First-principles data

Compound & Symmetry & Theory & Average unscreened plasma frequency [eV] & measured \\
\hline
B1 YS & - & r²SCAN, from the Fermi surface & 6.93 & - \\
Ca$_{2}$TiNbO$_{6}$ & #148 & r²SCAN+rVV10, from the Fermi surface & 3.34 & - \\
FeIr & #221 & r²SCAN, from the Fermi surface & 2.11 & - \\
ScTe & #194 & r²SCAN+rVV10, from the Fermi surface & 2.33 & - \\
MnP-type NiSi & Pnma & r²SCAN, from the Fermi surface & 5.43 & plasma energy 3.8 eV (Drude fit to optical constants) \\
MgB & #166 & r²SCAN, from the Fermi surface & 5.76 & - \\
IrTe2 & P-3m1 & r²SCAN+D4, from the Fermi surface & 4.99 & plasma energy 4.84 eV (roughly, in the basal plane, at 300 K, by optical reflectance, on a single crystal) \\
PdAu$_{3}$H & #129 & r²SCAN, from the Fermi surface & 6.82 & - \\
SbO$_{2}$ & #227 & r²SCAN+rVV10, from the Fermi surface & 0.48 & - \\